DFT results

ScHf2Fe4Ge4 (Immm) by DFT (r2SCAN) -> calculated band gap 0.00 eV
Al2PAs (P3m1), +2.4% biaxial strain in the (0001) plane, other dimensions held by r2SCANh -> calculated band gap 2.54 eV
NdIrSb (I41md) by hybrid DFT (HSE06) -> calculated band gap 0.00 eV
RbScTe2 (P63/mmc) by LDA (VWN) -> calculated band gap 0.70 eV
Nb2SiC (P63/mmc) by MS0 -> calculated band gap 0.00 eV
ordered Ga0.875Al0.125Se0.625S0.375 (P3m1), at p = 1 GPa by DD-r2SCANH -> calculated band gap 2.17 eV
Fe2P2O7 (C2/m), +0.5% uniaxial deformation along [010] by hybrid DFT (HSE06) (remark: doubtful: this method may have relaxed the cell to another structure than the given one) -> calculated band gap 1.30 eV
ordered Mg0.75Zn0.25O (C2/m) by HSEsol -> calculated band gap 5.04 eV
CoAsS (Pmn21), shear strain of +3.6% between the [010] and [001] directions by OFR2 -> calculated band gap 0.00 eV; vs experimental value: unstrained CoAsS (cobaltite, Pca21): band gap = 0.75 eV (298 K)
Ba6PtAs2N (P21/c) by hybrid DFT (HSE06) -> calculated band gap 0.05 eV
In4SnS4 (Pa-3) by hybrid DFT (HSE06) -> calculated band gap 2.19 eV
B3P2As (Pmm2), at p = 16 GPa by hybrid DFT (HSE06) -> calculated band gap 1.80 eV
AuRhF5 (C2/c) by hybrid DFT (HSE06) -> calculated band gap 1.99 eV
Rb2Mg2SeS2 (C2/m) by hybrid DFT (HSE06) -> calculated band gap 2.63 eV
Mg2GaAs (R-3m) by hybrid DFT (HSE06) -> calculated band gap 0.00 eV
KNaTlBi (F-43m) by hybrid DFT (HSE06) (remark: without spin-orbit coupling) -> calculated band gap 0.69 eV
CsFe2AuBr8 (C2/m) by hybrid DFT (HSE06) -> calculated band gap 2.15 eV
Ca2LaLuCu2Se6 (Pm) by DFT (r2SCAN) -> calculated band gap 0.78 eV
CaYAgS3 (C2/m) by DSH -> calculated band gap 2.13 eV
C32H28Cl4CuN6O2 (P-1) by hybrid DFT (HSE06) -> calculated band gap 3.26 eV
Cr5Al (110) surface (P4/mmm), t_film = 8.1 Å by PBEsol+DMFT -> calculated band gap 0.00 eV
CsK2Sc(PO4)2 (P-3m1) by hybrid DFT (HSE06) -> calculated band gap 6.15 eV
SrMnO4 (P21/c) by hybrid DFT (HSE06) -> calculated band gap 1.75 eV
MgSc2S4 (Fd-3m) by DFT (r2SCAN) -> calculated band gap 1.99 eV; vs experimental value: band gap = 3.0 eV (powder, 300 K, optical)